Q: What does r²SCAN give for Sc3P2Se (P63/mmc)?
A: The EFG Vzz (P) is 0.58 ×10²¹ V/m², the EFG asymmetry parameter η at the P site is 0.00, the EFG Vzz (Se) is 1.51 ×10²¹ V/m² and the EFG asymmetry parameter η at the Se site is 0.00.

Task: estimate the r²SCAN result for Ga4Au3Ba2Ge (#115).
Answer: Ba 5d partial density of states at the Fermi level per eV per Ba atom 0.60, Au 5d partial density of states at the Fermi level per eV per Au atom 0.11, Ga 4s partial density of states at the Fermi level per eV per Ga atom 0.080, Ga 4p partial density of states at the Fermi level per eV per Ga atom 0.55, Ge 4s partial density of states at the Fermi level per eV per Ge atom 0.071 and Ge 4p partial density of states at the Fermi level per eV per Ge atom 0.38

Task: estimate the r²SCAN result for Pd5Pt6Cu (Immm).
Answer: mean Pd Bader volume 13.9 Å3, mean Pt Bader volume 16.3 Å3 and mean Cu Bader volume 10.3 Å3

Task: estimate the HSE06 result for Na3Sc3IrO8 (R-3m).
Answer: highest Ir on-site moment magnitude within atom-centered spheres 0.53 μB

Q: What does r²SCAN give for Zn3Y (#62)?
A: The E_f is -0.4 eV/atom.
As measured, it has a formation enthalpy of -160 kJ/mol (extrapolated from higher temperatures, at 298 K, from the vapour pressure of zinc).

Q: What does r2SCAN+U give for a randomly substituted solid solution of SrMoxFe1−xO3 (x = 0.75) (#123)?
A: The mean nearest-neighbour Mo–O distance is 2.00 angstrom and the mean nearest-neighbour Fe–O distance is 2.03 angstrom.

Q: What does PBEsol give for Sc3RbK2S6 (#8)?
A: The lowest zone-centre optic mode frequency (negative when imaginary) is 89.53 cm-1, the orientationally averaged electronic relative permittivity εr,∞ is 5.805 and the orientationally averaged refractive index in the long-wavelength limit is 2.409.

Task: estimate the derived from the RPA on formation and cohesion (on r2SCAN's orbitals) result for rhombohedral LaAlO3 (R-3c).
Answer: RPA-calculated energy of formation per atom of oxygen -6.07 eV

Q: What does HSE06 give for the neutral V_{Ir} defect in Zn4Ir2Ca (#139) (28-atom supercell)?
A: The D(E) averaged from about 0.4 eV below to about 0.4 eV above EF is 0.386 states/eV per atom.

Q: What does r²SCAN give for TaTl2F7 (#15)?
A: The first-neighbor distance r(Ta–F) is 1.94 angstrom and the first-neighbor distance r(Tl–F) is 2.70 angstrom.

Q: What does r2SCAN shifted to the HSE06 gap + SOC give for Cu2AgTlBr4 (#23)?
A: The refractive index in the long-wavelength limit is 2.12, the ε_inf is 4.50, the n(589 nm) is 2.21, the Δn (long-wavelength limit) is 0.060, the birefringence at a wavelength of 589 nm is 0.053 and the Abbe coefficient is 16.

Task: estimate the r²SCAN result for Mg12In3Ga (P4/mmm).
Answer: E_f -0.1 eV/atom

Task: estimate the r²SCAN result for Zn2Rh3La (#191).
Answer: interband ε2 at 0.5 eV 45, interband ε2 at 0.75 eV 58, interband ε2 at 1 eV 54, interband ε2 at 1.25 eV 44, interband ε2 at 1.5 eV 30 and interband ε2 at 2 eV 17

Task: estimate the r²SCAN result for CaGe7N10 (#7).
Answer: me* (DOS) 0.29 m0, NC (300 K) 3.9e+18 per cm³, E_CB2 − E_CB1 1.29 eV, effective mass of a hole (m*h) 10 m0, hole density-of-states effective mass 11 m0 and effective valence band density of states (300 K) 9.1e+20 per cm³

Task: estimate the HSE06 result for the O_{F} defect in ScBa2O3F (#107) (remark: further charges may be stable).
Answer: acceptor ionization energy (0/-1) 0.71 eV and transition level ε(0/-1) measured down from the CBM 4.33 eV

Q: What does r2SCAN+rVV10 give for Fm-3m BaTe(100) on Pm-3m Rb3AuO(100)?
A: The interface separation energy is 0.559 J/m2, the minimum distance across the interface d_min is 2.37 angstrom and the potential step due to the interface dipole is 2.23 eV.

Q: What does r²SCAN give for ReBa2LiN4 (#11)?
A: The mean Li Bader volume is 3.4 Å3, the mean Ba Bader volume is 25.0 Å3, the mean Re Bader volume is 12.5 Å3 and the mean N Bader volume is 18.1 Å3.

Task: estimate the r²SCAN result for GaAgPdSc (#216).
Answer: elastic tensor component C11 133 GPa, elastic tensor component C12 113 GPa and elastic tensor component C44 39.2 GPa

Q: What does r2SCAN + SOC give for hole carriers in SrBa3Si8O8N8 (#1)?
A: The 900 K Seebeck coefficient when doped to 1e+18 carriers per cubic centimeter is 750 μV K⁻¹, the 900 K Seebeck coefficient when doped to 1e+19 carriers per cubic centimeter is 552 μV K⁻¹, the 900 K Seebeck coefficient when doped to 1e+20 carriers per cubic centimeter is 355 μV K⁻¹ and the 900 K Seebeck coefficient when doped to 1e+21 carriers per cubic centimeter is 172 μV K⁻¹.

Task: estimate the r2SCAN+rVV10 result for 1L-PdS2/1L-MoTeSe.
Answer: Eb 16.88 meV Å⁻², interface spacing 3.288 angstrom and interface dipole barrier -0.048 eV

Q: What does r²SCAN give for InIr5Ta4 (#47)?
A: The reflectance at a wavelength of 450 nm is 53 %, the reflectance at a wavelength of 550 nm is 52 %, the reflectance at a wavelength of 633 nm is 47 % and the reflectance at a wavelength of 650 nm is 47 %.

Task: estimate the PET-OMAD-S (machine-learned potential) result for Ru3Si2 (#164).
Answer: bulk modulus B0 218 GPa

Task: estimate the MACE-MPA-0 (machine-learned potential) result for Pd2AuIn (P4/mmm).
Answer: E_f -0.4 eV/atom

Task: estimate the r²SCAN result for RhY6S5 (131) (#12).
Answer: surface formation energy 0.8 J/m2

Task: estimate the r²SCAN result for Ba2Co3N2 (Cmce).
Answer: electron occupation of the 5p subshell per barium atom 6.0, Ba 5p-band center vs. VBM (occupied states) -13.63 eV, electron occupation of the 3d subshell per cobalt atom 7.7, Co 3d-band center vs. VBM (occupied states) -2.16 eV, electron occupation of the 2p subshell per nitrogen atom 4.4 and N 2p-band center vs. VBM (occupied states) -4.58 eV

Q: What does PBEsol give for ZrMgF6 (#148)?
A: The lowest zone-centre optic mode frequency (negative when imaginary) is 25.82 cm-1.

Q: What does r²SCAN give for IrNi12Ge3 (#123)?
A: The bulk modulus B0 is 217 GPa.

Task: estimate the r²SCAN result for BiTiZr (#63).
Answer: average volume per atom 22 Å3/atom

Q: What does HSE06 give for Ga8B7N7Cl24 (#1)?
A: The theoretical band gap is 3.5 eV.

Q: What does r²SCAN give for InZnHo (#194) (remark: 4f levels left out)?
A: The theoretical band gap is 0.0 eV.

Task: estimate the r2SCAN+rVV10 result for NpPb2RbCl8 (#47).
Answer: Np magnetic moment 3.75 μB

Task: estimate the r2SCAN+rVV10 result for P63/mmc TiSe(10-10) on Fm-3m MgO(100) (remark: this method failed a lab check: work of separation).
Answer: interface separation energy 0.38 J/m2